Calculated properties

Calculations on Li₆BeO₄ (space group P6₃mc) with DFT-HSE06 yield a calculated electronic band gap of 6.79 eV.

With DFT-HSE06, we obtain for Ga2O3 (space group Ia-3) a calculated electronic band gap of 4.26 eV. Experimentally, Ga2O3 (beta, monoclinic, C2/m) has a band gap of 4.6 eV (powder, 300 K, diffuse reflectance).

With AM05, we obtain for PdPt₅ (space group C2/m) a calculated electronic band gap of 0.00 eV.

With DFT-r2SCAN, we obtain for YAg₂F₆ (space group C2/m) a calculated electronic band gap of 0.39 eV.

Calculations on Li₂RuO₃ (lithium ruthenate) (space group C2/m) with DFT-HSE06 yield a calculated electronic band gap of 1.67 eV. In experiments on Li2RuO3 (monoclinic dimerized honeycomb (valence bond crystal), P21/m), the band gap is 0.11 eV (single crystal, 300 K, infrared reflectance with Tauc-Lorentz fit).

With DFT-HSE06, we obtain for CsCu₃Sc₂S₅ (space group Cmcm) a calculated electronic band gap of 2.14 eV.

Calculations on TaCo₂Al₅ (100) (space group I4/mmm) (thickness t = 3.9 Å) with HSE03 yield a calculated electronic band gap of 0.00 eV.

Calculations on BaSrInWO6 (space group C2/c) with DFT-HSE06 yield a calculated electronic band gap of 1.63 eV.

Calculations on CaZrP2 (space group R-3m) with DFT-r2SCAN yield a calculated electronic band gap of 0.00 eV.

With DFT-HSE06, we obtain for AgCuCd2F8 (space group P-1) a calculated electronic band gap of 3.04 eV.

With r²SCANh+SOC, we obtain for GeH₂F₂ (space group C2/m) a calculated electronic band gap of 3.55 eV.

With DFT (LDA), we obtain for MgZnS₂ (001) (space group Pnma) (thickness t = 13.7 Å) a calculated electronic band gap of 1.99 eV.

With DFT-r2SCAN, we obtain for Zr4NiGe (space group P4/mcc) a calculated electronic band gap of 0.00 eV.

Calculations on LuHS (space group P6̄m2) with DFT-r2SCAN yield a calculated electronic band gap of 1.93 eV.

With DFT-HSE06, we obtain for Li2BaSe2 (space group I4/mmm) a calculated electronic band gap of 2.59 eV.

Calculations on KLaSiS₄ (space group P2₁/m) with DFT-HSE06 yield a calculated electronic band gap of 3.54 eV.

Calculations on Ti₃NbAl₁₂ (space group Im3̄m) with DFT-HSE06 yield a calculated electronic band gap of 0.00 eV.

With DFT-HSE06, we obtain for Hf3InN (space group Pmmm) a calculated electronic band gap of 0.00 eV.

With DFT-r2SCAN, we obtain for Na₂ThF₆ (112̄0) (space group P3̄1m) (thickness t = 8.4 Å) a calculated electronic band gap of 5.98 eV.

Calculations on InVO₂ (space group C2/m) with DFT-HSE06 yield a calculated electronic band gap of 0.00 eV.

With DFT-r2SCAN, we obtain for SrMnZr₂N₄ (space group Cmcm) a calculated electronic band gap of 0.00 eV.

Calculations on VSb(PO₄)₂ (space group P2₁/m) with r²SCAN+U yield a calculated electronic band gap of 1.61 eV.

With DFT-HSE06, we obtain for Cs4KCuSb2 (space group R-3m) a calculated electronic band gap of 1.26 eV.

Calculations on W10O29 (space group P2/m) with DFT-HSE06 yield a calculated electronic band gap of 0.00 eV.